InSc2Cu3O6 (C2/m) was studied in GGA-PBEsol (remark: doubtful: it relaxed to a cell whose proportions differ from the given one's by over 8%), where its average ε∞ equals 5.814, its mean coefficient of linear thermal expansion at room temperature equals 2.247 ×10⁻⁶ K⁻¹, its Grüneisen parameter at room temperature equals 0.352, its Cp at room temperature equals 239.9 J/(mol K), its entropy at 298.15 K equals 282.0 J/(mol K) and its long-wavelength refractive index n∞ averaged over polarisation directions equals 2.411.

When AlNbO4 (C2/m) is measured, the heat capacity is 98.88 J/(mol K) (polycrystal, 273 K, DSC). AlNbO4 (aluminum orthoniobate) (P2/c) was studied in GGA-PBEsol, where its average ε∞ equals 5.046, its mean coefficient of linear thermal expansion at room temperature equals 4.340 ×10⁻⁶ K⁻¹, its Grüneisen parameter at room temperature equals 0.903, its Cp at room temperature equals 106.32 J/(mol K), its entropy at 298.15 K equals 86.22 J/(mol K) and its long-wavelength refractive index n∞ averaged over polarisation directions equals 2.246.